| formula | space group | system | functional | remark | calculated band gap [eV] | experimental value |
|---|---|---|---|---|---|---|
| KCs2HSe2O8 | C2/m | - | DD-r2SCANH+SOC | - | 8.8 | - |
| rock-salt erbium monosulfide | - | - | DFT-r2SCAN | 4f levels left out | 0.0 | - |
| BiHSe2O6 | Cc | - | r2SCAN+rVV10 | - | 4.0 | - |
| delafossite LaCuO2 | R-3m | - | DD-r2SCANH with spin-orbit coupling | - | 4.5 | - |
| Tl2RbAsBr6 | R-3 | - | DFT-HSE06 | - | 3.6 | - |
| SrPbSe2 | P4/mmm | (110) surface, 12.3 Å film | HISS+SOC | - | 1.2 | - |
| AgZr2TeO8 | C2/m | - | DFT-HSE06 | - | 2.1 | - |
| C22H38N2O6S2 | P-1 | - | DFT-HSE06 | - | 4.0 | - |
| PbHgPaBr6 | P-31c | - | r2SCAN+rVV10 | - | 1.2 | - |
| SrGeS2 | Pm | - | DFT-HSE06 | - | 1.4 | - |
| IrLaP2 | R-3m | - | DFT-r2SCAN | - | 0.0 | - |
| Ruddlesden–Popper Ta2SrLi2O7 | I4/mmm | - | DFT-HSE06 | - | 3.7 | band gap = 3.9 eV (powder, diffuse reflectance) |
| B2 cadmium(II) oxide | - | - | DFT-HSE06 | - | 0.0 | CdO (Fm-3m): band gap = 0.84 eV (100 K, thermoreflectance) |
| SiO2 (silicon dioxide) | Imma | - | DFT-HSE06 | - | 7.3 | SiO2 (hexagonal, P3121): band gap = 8.9 eV (direct) |
| zinc-blende ZnPo(110) | - | 20.0 Å thick film | mBEEF | - | 0.4 | - |
| strontium dicarbide-II | - | - | DD-RSH-CAM | - | 4.7 | - |